DFT results

With r²SCAN, we obtain for Sr2AgO3 [Immm] a n(Ag 4d) per atom summed over filled states of 9.4, a normalized first moment of the occupied Ag 4d projected density of states about EF of -4.96 eV, a n(O 2p) per atom summed over filled states of 5.2 and a normalized first moment of the occupied O 2p projected density of states about EF of -3.07 eV.

Calculations on sodium niobate (NaNbO3) [R3c] with HSE06+D3 yield a calculated smallest valence-to-conduction band separation at the same k-point of 4.37 eV, a calculated electronic band gap Eg with SOC included of 4.34 eV, a calculated density of 4.71 g/cc and a signed distance to the hull of all other phases (positive above) of -51 meV per atom. Experiment gives NaNbO3 (Pbcm) a smallest direct gap of 4.45 eV (295 K, spectroscopic ellipsometry) and an optical gap of 3.5 eV (at an unstated temperature, by electron energy-loss spectroscopy, on a polycrystal). Experiment gives NaNbO3 (orthorhombic, Pbcm) a density of 4.55 g/cm³.

Calculations on the (131) surface of HfTi5N5 [Cm] with r²SCAN yield a surface energy of 1.6 J/m².

With r²SCAN, we obtain for lanthanum monogermanide (LaGe) [Cmcm] a Vzz at the Ge nucleus of -11.1 ×10²¹ V/m², an EFG asymmetry parameter η at the Ge site of 0.45, an unsigned quadrupole coupling constant (QCC) of Ge of 52.6 MHz and a frequency of the uppermost Ge NQR line of 8.63 MHz.

With r²SCAN, we obtain for an interstitial copper atom at the interface of Al0.25Ga0.75As grown on (001)-oriented GaAs (1.56 x 10^14 cm^-2) a ΔE (interstitial in GaAs interior minus main interface site) of 0.11 eV, an energy of an interstitial at the interface relative to the main interface site of 0.00 eV and a ΔE (interstitial in Al0.25Ga0.75As interior minus main interface site) of 0.00 eV.

Calculations on silver aluminum selenide (AgAlSe2) [P-4m2] with r²SCAN+rVV10 yield an E_form of -0.7 eV per atom.

Calculations on Li2MgBi [Fm-3m] with r²SCAN+rVV10 yield a B0 of 33 GPa.

With r²SCAN+rVV10 with HSE06 band edges, we obtain for Pd(111) bonded to corundum-structured In2O3(01−12) a ΦBn of 0.34 eV.

With r²SCAN, we obtain for the (102) surface of V4MoMn [P4/mmm] a work function Φ of 4.3 eV.

With HSE06+D3, we obtain for BaZn2As2 [Pnma] a calculated smallest valence-to-conduction band separation at the same k-point of 0.71 eV, a calculated density of 6.29 g/cc and a signed distance to the hull of all other phases (positive above) of -131 meV per atom.

With HSE06+SOC, we obtain for CB electrons in Ag2HgSnTeS3 [Cm] a Seebeck coefficient (1e+18 cm⁻³ doping, 600 K) of -321 uV/K, a Seebeck coefficient (1e+19 cm⁻³ doping, 600 K) of -146 uV/K and a Seebeck coefficient (1e+20 cm⁻³ doping, 600 K) of -50 uV/K.

With r²SCAN, we obtain for the (01-12) surface of Ba3AgBiO6 [R-3c] (top layer half a layer of Bi, then O) an energy separation of unfilled surface states below the conduction-band bottom of 1.39 eV and a direction-averaged surface stress (tensile positive) of -0.2 N/m.